| compound | conventional cell volume [Å³], experimental |
|---|---|
| TaH6C2Cl3O2 (P-1, 56 atoms per cell, 100 K, diffraction) | 761 |